Compound; Space group; System; Method; Result; observed
CaF2-type NiSi₂; -; P = 4 GPa; DFT-r2SCAN; "lowest zone-center optical phonon frequency (negative if imaginary) 333.3 cm-1; electron-phonon coupling strength λ 0.257; electron MFP at 300 K 14.97 nm"; -
Li4SCl2; R-3m; -; DFT-r2SCAN; "ρ_calc 1.69 g/cm³; energy relative to competing phases 33 meV per atom; cohesive energy (E_coh) 3.49 eV/atom"; -
LaP₂Ru₂; I4/mmm; -; DFT-r2SCAN; "ρ_calc 7.48 g/cm³; electronic DOS g(EF) 0.55 per eV per atom"; -
Li4In; C2/m; -; DFT-r2SCAN; theoretical band gap 0.00 eV; -
HfPtSi; F-43m; (111)-plane biaxial strain: +1.5%, cell clamped out of plane; rSCAN; theoretical band gap 1.29 eV; -
Ba2BiSbO6; R-3; -; r2SCAN+rVV10; "ρ_calc 7.49 g/cm³; energy relative to competing phases -65 meV per atom; cohesive energy (E_coh) 5.00 eV/atom"; -
B6O; R-3m; -; revPBE; CBM effective mass 0.34 m₀; -
As₂B₂O₇Rb₂; R-3m; -; DFT-r2SCAN; r2SCAN-calculated ε_inf 3.14; -
KSn2S4; R-3m; -; r2SCAN+rVV10; theoretical band gap 0.00 eV; -
BaF₅Lu; I4/mcm; -; DFT-r2SCAN; "ρ_calc 7.00 g/cm³; energy relative to competing phases 30 meV per atom; cohesive energy (E_coh) 5.85 eV/atom"; -
LaRhH3; Pm-3m; -; r2SCAN with the coupling to phonons; linear specific heat coefficient at the r2SCAN level 5.84 mJ/(mol K²); -
MgPb₅; P6₃/mmc; -; DFT-r2SCAN; cell volume per atom 30.2 Å3/atom; -
Cd3PoSe2; Imm2; -; DFT-r2SCAN; cell volume per atom 31.8 Å3/atom; -
Ca2ZnN2; I4/mmm; -0.8% biaxial strain in the (001) plane; DFT-PBEsol; theoretical band gap 0.62 eV; unstrained Ca2ZnN2 (crystalline Ca2ZnN2, I4/mmm): band gap 1.6 eV (powder)
NbP₂S₆V; C2; -; DFT-r2SCAN; ΔHf -0.69 eV/atom; -
BrCsI₂; R3m; -; G0W0@r2SCAN; theoretical difference between the direct and fundamental G0W0 band gaps without excitonic effects 0.35 eV; -